Calculated properties

ZnCa2N2 (space group I4/mmm) by HSE06 => atomic volume 16.1 Å³ per atom [observed: volume 16.26 Å³/atom (diffraction)]
Ru4RhPt4 (space group I4/mmm) by r²SCAN => CIELAB lightness 91, color coordinate a* 1, b* coordinate in CIELAB colour space 2, CIELAB chroma C* 3